Calculated properties

When W3TeO12(1 0 0) (No. 1) (outermost layer 2 O, subsurface O and WTe, from the bulk band edges) is calculated with HSE06, the surface electron affinity is 7.11 eV.
We ran r²SCAN+rVV10 with HSE06 band edges on a selenium vacancy (VSe) in Ga7Se10 (No. 155) (site 9d at 0.59 0 0, in the growth that favours it most) (remark: further charges may be stable) and found that its formation energy at the VBM for charge state 0 is 1.53 eV, its formation energy at the VBM for charge state -1 is 2.98 eV and its formation energy at the VBM for charge state -2 is 4.82 eV.
When MgVO3 (Cmcm) (temperature: 300) is calculated with HSE06, the τ_4ph⁻¹/τ_tot⁻¹ for heat-carrying phonons at T = 300 K (HSE06, Boltzmann equation) is 21.0 % and the phonon mean free path at 50% cumulative lattice thermal conductivity at 300 K (BTE, HSE06) is 76.6 nm.
We ran HSE06 on TlCoCl3 (Pbca) and found that its max abs(m) in Co atomic spheres is 2.67 μB.
We ran r²SCAN on Mn3CuGa2(10-11) (No. 164) and found that its specific surface energy is 1.35 J/m^2.
We ran r²SCAN+rVV10 on SbBO3 (No. 14) and found that its hole effective mass m_h* at 13° from the (100) normal is 0.95 m₀, its valence-band hole effective mass at an angle of 13° to c is 2.5 m₀ and its hole effective mass along [010] is 4.1 m₀.
We ran r²SCAN on GdRu2SiC (No. 63) and found that its largest local spin moment inside an integration sphere is 6.99 μB.
When Sr2RhCoSi2 (P-4m2) (+3.6% biaxial strain in the (001) plane) is calculated with r²SCAN, the volume per atom is 24.7 Å³ per atom.
We ran r²SCAN on He migration by the interstitial mechanism in AlAs (zinc-blende, charge 0) and found that its migration energy for three-dimensional diffusion is 0.74 eV.
When 1T-platinum disulfide (No. 164) is calculated with r²SCAN+rVV10, the volume per atom is 18.7 Å³ per atom. In the lab, PtS2 (P-3m1) shows a volume of 18.26 Å³/atom (diffraction).
We ran HSE06 on the hydrogen interstitial (H_{i}) in Cu2MgSiTe4 (No. 121) and found that its (+/−) charge transition level above the VBM is 0.50 eV and its (+/−) charge transition level below the CBM is 1.06 eV.
We ran r²SCAN on the 99Ru Mössbauer spectrum of LaRu2CP (Cmcm) and found that its Ru IS vs. Ru metal is -0.30 mm/s, its Ru quadrupole coupling constant is 0.34 mm/s, its ruthenium electric field gradient (V_zz) is 4.44 ×10²¹ V/m² and its asymmetry parameter of the electric field gradient at Ru is 0.80.
When Mg2Ni12Si7 (No. 174) is calculated with r²SCAN, the imaginary part of the interband dielectric function at 0.5 eV is 88, the imaginary part of the interband dielectric function at 0.75 eV is 62, the imaginary part of the interband dielectric function at 1 eV is 39, the imaginary part of the interband dielectric function at 1.25 eV is 34, the imaginary part of the interband dielectric function at 1.5 eV is 26 and the imaginary part of the interband dielectric function at 2 eV is 18.
We ran r²SCAN on Ca5Al2Bi (No. 140) and found that its aluminum electric field gradient (V_zz) is 1.64 ×10²¹ V/m², its asymmetry parameter of the electric field gradient at Al is 0.64, its Al NQCC (absolute value) is 5.83 MHz, its max. NQR freq. (Al) is 1.64 MHz, its bismuth electric field gradient (V_zz) is -2.46 ×10²¹ V/m² and its asymmetry parameter of the electric field gradient at Bi is 0.00.
We ran r²SCAN+rVV10 on MnGeTe3 (No. 148) and found that its local magnetic moment on Mn is 4.15 μB and its local magnetic moment on Te is -0.07 μB.
We ran HSE06 on Ba3Mn2RuO9 (No. 160) and found that its ion-clamped dielectric constant is 5.56, its index of refraction is 2.36, its optical anisotropy Δn is 0.309, its reflectance in the transparent region below the gap is 0.164 and its high-frequency polarizability α_∞ is 28.9 Å³ per formula unit.